Calculated properties

rhombohedral ScRhO3 (space group R3c, #161) | the Bethe-Salpeter equation (on r2SCAN's bands) | lowest singlet exciton binding energy from the Bethe–Salpeter equation 0.568 eV | energy difference ΔE between the lowest bright exciton and the lowest singlet state 344 meV | first bright exciton's total oscillator strength 0.76 per nm³ | polarization-maximized oscillator strength of the lowest bright excitonic transition 1.1 per nm³ | singlet–triplet energy gap ΔEST 289.6 meV
trigonal Nb2Mo (space group P-3m1, #164) | PBEsol | electrical resistivity at 300 K 7.6 μΩ cm
tetragonal MoPd3 (space group I4/mmm, #139) | r2SCAN | theoretical E_gap 0.00 eV
otavite (CdCO3) (space group R-3c) | r2SCANh | theoretical smallest valence-to-conduction band separation at the same k-point 5.38 eV | density 5.01 g/cm3 | energy relative to competing phases -208 meV/atom; vs observed: density = 4.96 g/cm³
monoclinic CrVO5 (space group C2, #5) | r2SCAN | maximum local magnetic moment 0.74 μ_B | saturation magnetization 0.00 T | energy of the lowest non-ferromagnetic order relative to the ferromagnetic state -1 meV per magnetic atom
B4N3P (space group R-3m), sheet, 3 layers | PET-OMAD-S+D3(BJ) (machine-learned potential) | cleavage energy 0.42 J/m2
tetragonal LiB3 (space group I-4m2, #119) | r2SCAN with independent particles and r2SCAN's gap, at long wavelengths | independent-particle birefringence Δn in the long-wavelength limit 0.240 | n(0) (IPA) 3.04
Hf2TiN3 (space group I4/mmm) | PBE | D(E) averaged from about 0.2 eV below to about 0.2 eV above EF 0.349 states/eV per atom
HfZrSi2O8 (space group I-4m2), neutral Zr-on-Si antisite (site 2 of 2), 36-atom cell | PBE | theoretical widest band gap in the vicinity of the Fermi level 4.665 eV | theoretical electronic gap between occupied and empty levels 4.665 eV
orthorhombic CdCoO3 (space group Pnma, #62) | r2SCAN | theoretical smallest valence-to-conduction band separation at the same k-point 0.16 eV
trigonal MoSeTe (space group P-3m1, #164), two-dimensional (2D) nanosheet, 2 layers | PET-OMat-S+D3(BJ) (machine-learned potential) | cleavage energy 0.54 J/m2
Ba2ReTcO6 (space group Fm-3m) | r2SCAN | maximum local magnetic moment 1.42 μ_B | saturation magnetization 0.00 T
zincblende gallium phosphide, +1.6% biaxial strain in the (001) plane | PBE | harmonic mean of the directional hole effective masses 0.202 m_e | energy difference ΔE with respect to the unstrained lattice 4.476 meV/atom | average in-plane stress (tensile positive) 2.010 GPa; vs observed: unstrained GaP (F-43m): hole mass = 0.5 m_e (mean value)
hexagonal PdBi (space group P63/mmc, #194) | r2SCAN | density 11.58 g/cm3 | energy relative to competing phases -45 meV/atom; vs observed: density = 11.88 g/cm³ (sobolevskite, X-ray density)
CuNiF6 (space group R-3), double counting: following, kelvin: 600 | PBEsol+DMFT at 600 K, paramagnetic | charge gap of the paramagnetic DMFT solution 4.1 eV | largest screened local moment along one axis from paramagnetic DMFT 2.8 μ_B | largest instantaneous local magnetic moment along one axis from DMFT 2.82 μ_B
tetragonal Li2CuAl (space group P42/mmc, #131) | r2SCAN+rVV10 | density 3.19 g/cm3 | cohesion energy 2.88 eV atom⁻¹ | total DOS at the Fermi energy 0.307 per eV per atom
face-centered cubic hafnium | PBEsol | average volume per atom 21.5 Å^3/atom; vs observed: Hf (P63/mmc): volume = 22.35 Å³/atom (diffraction)
NaTl-type NaIn, +1.2% biaxial strain in the (001) plane | MACE-MPA-0 (machine-learned potential) | lowest Γ-point phonon frequency excluding acoustic modes (imaginary reported as negative) 89.19 1/cm
beta-SbO2 (space group C2/c) | r2SCAN with independent particles and HSE06's gap | high-frequency dielectric constant ε∞ in the independent-particle approximation 4.56 | Abbe number (νd) 24.2 | difference in optical absorption threshold between polarizations 0.66 eV | absorption coefficient at 589 nm 0.00 per μm
trigonal Li5Pd4 (space group P-3m1, #164) | r2SCAN | ħω_p (minimum over directions) 4.68 eV | largest principal plasma frequency 5.98 eV | r.m.s. velocity on the Fermi surface 7.21 10⁵ m/s | resistivity × mean free path (ρλ) 14.0 10⁻¹⁶ Ω m² | ρλ along the best axis 10.4 10⁻¹⁶ Ω m² | resistivity × electron MFP, worst axis 17.0 10⁻¹⁶ Ω m²
RbKTeSe2 (space group Cmc21) | r2SCAN | average volume per atom 34.3 Å^3/atom
trigonal Lu3As2Te (space group P-3m1, #164) | r2SCAN+rVV10 | density 9.25 g/cm3 | energy relative to competing phases -1 meV/atom | cohesion energy 5.38 eV atom⁻¹ | total DOS at the Fermi energy 0.21 per eV per atom
trigonal Ra4PtGa2 (space group P-3m1, #164) | r2SCAN | magnetic moment 0.00 μB/atom
Fe2TiS4 (space group I-42m) | r2SCAN | maximum local magnetic moment 3.15 μ_B | saturation magnetization 0.00 T | energy of the lowest non-ferromagnetic order relative to the ferromagnetic state -154 meV per magnetic atom